Calculated properties

| compound | symmetry | case | theory | remark | result | experiment |
|---|---|---|---|---|---|---|
| Al₃PSb₂ | I4̄m2 | - | PBEsol | - | lattice constant a 4.186 Å; lattice constant c 17.75 Å; density 3.794 g/cm³; mean distance to the nearest neighbour 2.535 Å | - |
| Li₄GeO₄ (lithium orthogermanate) | Cmcm | - | HSE06 | - | calculated band gap 6.19 eV | - |
| sulvanite-type copper niobium selenide | - | - | HSEsol | - | calculated smallest direct gap 2.714 eV | smallest direct gap 2.45 eV (powder, optical absorption) |
| Na₂Ti₃O₇ (disodium trititanate) | P2₁/m | - | r2SCAN | - | strongest infrared line 432 cm⁻¹; strength of the strongest infrared line 3520 km/mol per formula unit; strength per volume of all the infrared lines 103.89 km/mol per Å³; share of the strongest infrared line in the strength of all 23 %; highest vibration at Γ, without the longitudinal shift 910 cm⁻¹ | - |
| CoMnVO4 | Imma | - | r2SCAN+U | - | calculated least direct gap 0.75 eV | - |
| IrO₂ (iridium(IV) oxide) | P4₂/mnm | (001) in-plane biaxial strain of +1.6% | PBEsol | - | resistivity times mean free path, ρλ (along c) 16.20 10⁻¹⁶ Ω m²; energy relative to the unstrained cell 7.630 meV/atom; mean in-plane stress, positive in tension 7.035 GPa | - |
| NaFeSe₂ | Fdd2 | - | r2SCAN+rVV10 | - | density 4.02 g/cm³; cohesive energy 3.60 eV/atom | - |
| B2PSb | P-4m2 | at 8 GPa | PBEsol | - | volume 13.7 Å³ per atom | - |
| B4 zinc monoxide | - | under 8 GPa pressure | PBEsol | - | shear modulus (Hill average) 32.29 GPa; Young's modulus (Hill average) 91.46 GPa; elastic constant C11 227.0 GPa; elastic constant C12 166.1 GPa; elastic constant C13 152.4 GPa | ZnO (P63mc) at ambient pressure: Young's modulus 125 GPa (polycrystal, 298 K), C11 209 GPa (bulk), C12 121.1 GPa (single crystal), C13 105.1 GPa (single crystal); ZnO (zincite, P63mc) at ambient pressure: shear modulus 46.8 GPa (298 K, isotropic average) |
| SrMg2Sb2 | C2/m | - | AM05 | - | calculated band gap 1.07 eV | - |
| LiSnSe₂ | I4₁/amd | - | r2SCAN with the coupling to phonons | - | Sommerfeld coefficient γ in r2SCAN 3.46 mJ/(mol K²) | - |
| Tl₂PbSe₃ | I4/mmm | - | isotropic Eliashberg theory in PBEsol | - | superconducting temperature by isotropic Eliashberg theory 3.9 K | - |
| vacancy-ordered double perovskite cesium chlorostannate | - | +1% biaxial strain in (001), no Poisson relaxation | PBEsol | - | mean electron effective mass 0.57 electron masses | - |
| CaMg₃GeN₄ | Cm | - | HSE06 | - | volume 12.7 Å³ per atom | - |
| RbIBr2 | I4/mcm | - | DD-r2SCANH with spin-orbit coupling | - | excess of the least direct gap over the band gap by DD-r2SCANH 0.03 eV | - |
| δ-gallium monoselenide | - | free-standing 2D crystal, 4L | PET-OMat-S+D3(BJ) (machine-learned potential) | - | cleavage energy 0.31 J/m² | - |
| SnCdSe2 | R-3m | - | revPBE | - | formation energy -0.48 eV per atom | - |
| Rh5Be4Ge | R-3m | - | r2SCAN | - | density 9.20 g/cm³; energy above competing phases 8 meV/atom; cohesive energy 5.29 eV/atom; states at Fermi level 0.24 per eV per atom | - |
| Y₆OsCdZn | Immm | - | r2SCAN | - | density 6.16 g/cm³; energy above competing phases 36 meV/atom; cohesive energy 4.19 eV/atom; states at Fermi level 0.97 per eV per atom | - |
| WSe2, doped with 10^20.52 cm⁻³ Ta, grown at 1075 °C with anion share 0.8 and 10^−1 bar of hydrogen, annealed at 1050 °C | - | - | VASP (PBEsol with hybrid band edges) | - | log10 of the holes per cm³ 20.52; acceptor level 0.158 eV; log10 of the solubility per cm³ 20.67; supersaturation -0.0854 eV | - |
| TiTaWMo | Cmm2 | (010) in-plane biaxial strain of +1.6% | PET-OMAD-S (machine-learned potential) | - | energy relative to the unstrained cell 5.738 meV/atom; mean in-plane stress, positive in tension 3.495 GPa | - |
| RbBaP | P4/nmm | - | r2SCAN+rVV10 | - | volume 40.5 Å³ per atom | - |
| B20 manganese silicide | - | - | r2SCAN | - | net magnetic moment 1.01 μB per atom | saturation moment per atom 0.2 μB (B20, spontaneous moment per Mn; helimagnetic in zero field) |
| Na2TlSbSe3 | P213 | - | r2SCAN+rVV10 | - | formation energy -0.74 eV per atom | - |
| Zn(IO₃)(OH) | Cc | - | r2SCAN+D4 | - | density 4.37 g/cm³; energy above competing phases 51 meV/atom | - |
| NaNi₃O₆ | C2/m | - | r2SCAN+U | the magnetic order is undecided | largest atomic moment 0.93 μB; magnetisation 0.10 T; lead of parallel spins over the best other order 0.0 meV per magnetic atom | - |
| α-KNO3 | Pnma | - | PBE | - | volume 16.6 Å³ per atom | volume 15.96 Å³/atom (298 K, diffraction) |
| Au₃InSb₂ | P6₃/mmc | - | r2SCAN+rVV10 | - | density 11.50 g/cm³; cohesive energy 3.36 eV/atom; states at Fermi level 0.436 per eV per atom | - |
| Zr3O | Cmmm | - | r2SCAN | - | calculated band gap 0.00 eV | - |
| agmantinite (Ag₂MnSnS₄) | - | - | r2SCAN | - | largest atomic moment 4.18 μB; magnetisation 0.00 T; lead of parallel spins over the best other order -7 meV per magnetic atom | - |
| LaPd₅ | Cmmm | - | r2SCAN | - | density 10.71 g/cm³; energy above competing phases 61 meV/atom; cohesive energy 4.61 eV/atom; states at Fermi level 0.38 per eV per atom | - |
| perovskite-type LaRh₃B | - | - | r2SCAN+rVV10 | - | largest atomic moment 0.19 μB; magnetisation 0.08 T; size of the spin polarisation at Fermi level 26 %; lead of parallel spins over the best other order 2 meV per magnetic atom | - |